Calculated properties

| Compound | Space group | Case | lab value | Functional | Result |
|---|---|---|---|---|---|
| MoP | P-6m2 | +4.5% shear strain between [0001] and [11-20] | MoP (P-6m2): Sommerfeld coefficient = 2.38 mJ/(mol K²) (from the heat capacity, on a single crystal) | PBEsol+DMFT | electronic specific heat coefficient 1.998 mJ/(mol K²) |
| CuInPdSc | F-43m | - | - | r2SCAN meta-GGA | distance to the convex hull 40 meV per atom; atomisation energy per atom 4.20 eV atom⁻¹; density of states at the Fermi level 0.51 per eV per atom; Sommerfeld parameter γ from the bare DOS at E_F 4.84 mJ/(mol K²); theoretical density 8.11 g cm⁻³ |
| CoRu5Ta2 | I4/mmm | - | - | PBEsol+DMFT | electronic specific heat coefficient 27.424 mJ/(mol K²) |
| Al8MoZn5 | I-4m2 | - | - | r2SCAN meta-GGA | distance to the convex hull 111 meV per atom; atomisation energy per atom 2.98 eV atom⁻¹; density of states at the Fermi level 0.31 per eV per atom; Sommerfeld parameter γ from the bare DOS at E_F 10.2 mJ/(mol K²); theoretical density 4.68 g cm⁻³ |